Computed values

formula; space group; case; method; remark; result; expt.
russellite BWO; -; O vacancy, 4a site (0.24, 0.5, 0.78), most favorable growth conditions for the defect; r²SCAN with HSE06 band edges; further charges may be stable; defect formation energy with EF halfway between the VBM and CBM -0.67 eV; -
Cd1 Cl6 Cu1 Li2; C2/c, No. 15; -; r²SCAN+U; -; "fully spin-polarised energy range at the top of the valence band 0.14 eV; CBM offset between the two spin channels 3.15 eV"; -
beta-digallium triselenide; -; -; r²SCAN; -; "a 6.723 angstrom; cell length b 11.81 angstrom; c-axis lattice parameter 6.693 angstrom; density 4.964 g/cm^3; nearest-neighbor distance averaged over all atoms 2.385 angstrom; interaxial angle β in the conventional cell 108.6 degrees"; a = 6.661, b = 11.652, c = 6.649 Å (X-ray powder diffraction, on the paper's own axes)
Cd1 Se5 Sn4; I4/m, No. 87; -; PET-OMAD-S (machine-learned potential); -; "C44 11.15 GPa; Poisson's ratio from the Hill-averaged bulk and shear moduli 0.332; longitudinal wave velocity of the polycrystalline aggregate 3.572 km s⁻¹; polycrystalline transverse sound velocity 1.792 km s⁻¹; Debye temperature (elastic) 203.2 K"; -
CaSiS3; Pm-3m; -; MACE-MPA-0 (machine-learned potential); -; volume per atom 20 Å3/atom; -
Ga2 I6 Na1 Tl3; C2/m, No. 12; -; r²SCAN+rVV10; -; "Vzz at the Na nucleus 0.085 ×10²¹ V/m²; Na-site field-gradient asymmetry parameter 0.64; Na quadrupolar coupling magnitude 0.213 MHz; highest-frequency Na NQR line 0.114 MHz; Vzz at the Ga nucleus 0.30 ×10²¹ V/m²; Ga-site field-gradient asymmetry parameter 0.42"; -
Ag1 Co2 S4; Fd-3m, No. 227; neutral S vacancy, under sulfur-rich conditions; r²SCAN; -; "formation energy before relaxation 2.13 eV; variation of the total magnetic moment 0.0 μ_B"; -
Au1 In5 Te8; C2, No. 5; at T = 600 K; r²SCAN+rVV10; -; "intragranular κ_lat along the a axis (grain size 100 nm) 0.38 W/mK; κL along b in a single 100 nm grain 0.33 W/mK; lattice thermal conductivity along the c axis within a single 100 nm grain 0.38 W/mK"; -
Al1 H5 Sr1; Pbcm, No. 57; -; r²SCAN; -; E_f -0.4 eV per atom; -
As2 Nb1 O10 Ta1; Amm2, No. 38; lattice fixed to that of TaNbV2O10; GGA-PBEsol; -; "lowest zone-center optical phonon frequency (negative if imaginary) 78.38 1/cm; ⟨ε∞⟩ 3.874; static refractive index n(0) averaged over directions 1.968"; -
K2CuNbS4; Fddd; (001) surface, ending in K over 2 S, from the bulk band edges; HSE; -; surface electron affinity (EA) 2.4 eV; -
Ca1 Cu1 Ge2 Rh1; I-4m2, No. 119; -; r²SCAN; -; "reflectance at 450 nm 36 %; reflectance at 550 nm 38 %; reflectance at 633 nm 55 %; reflectance at 650 nm 60 %"; -
MnAg2; C2/m; -; AM05; -; "electronic DOS in a window of about ±0.2 eV centered on the Fermi energy 0.561 states/eV per atom; maximum atom-resolved spin moment 4.114 μ_B"; -
B2 P1 Sb1; R3m, No. 160; -; vdW-DF-cx; doubtful: it includes the strain energy of another functional's geometry; E_f 0.1 eV per atom; -
Au3 Li1 Y4; P4/mmm, No. 123; -; GGA-PBEsol; -; lowest zone-center optical phonon frequency (negative if imaginary) 39.04 1/cm; -
RbDy(SO4)2 (rubidium dysprosium sulfate); Pnna, No. 52; -; r²SCAN; -; volume per atom 14 Å3/atom; -
B2 Mg3 Mn1 O8; C2/m, No. 12; -; r²SCAN+U; -; "avg. Bader vol. (Mg) 4.6 Å^3; avg. Bader vol. (Mn) 7.0 Å^3; avg. Bader vol. (B) 1.5 Å^3; avg. Bader vol. (O) 13.4 Å^3"; -
Cu2 F1 O2; C2/c, No. 15; -; r²SCAN; "has imaginary modes; without LO-TO splitting"; maximum zone-center phonon frequency (no LO-TO splitting) 707 1/cm; -
Br1 I6 Nb3 S1; P3m1, No. 156; -; r²SCAN+rVV10; -; "hole effective mass in the ab plane 4.7 m_e; c-axis hole mass mh,c 4.9 m_e"; -
P4 Pd1; C2/c, No. 15; -; r²SCAN; -; volume per atom 17 Å3/atom; -
Ca1 Cl8 Na2 Os1; P2/m, No. 10; -; r²SCAN+rVV10; -; volume per atom 25 Å3/atom; -
In1 K2 Na3 O4; Pnnm, No. 58; -; r²SCAN; -; volume per atom 16 Å3/atom; volume 16.69 Å³/atom (diffraction)
Cu1 Ni1 Te3; Cmc21, No. 36; -; r²SCAN; -; "Vzz at the Cu nucleus 1.25 ×10²¹ V/m²; Cu-site field-gradient asymmetry parameter 0.62; Cu quadrupolar coupling magnitude 6.67 MHz; highest-frequency Cu NQR line 3.54 MHz; Vzz at the Ni nucleus 1.47 ×10²¹ V/m²; Ni-site field-gradient asymmetry parameter 0.45"; -
MnTi5Se10; P-1; -; r²SCAN; -; "G 31.4 GPa; modulus of elasticity 76.0 GPa; Poisson's ratio ν 0.21; density 5.16 g/cm^3; bulk modulus −V(∂P/∂V) 40.4 GPa; elastic anisotropy index Aᵁ 0.99"; -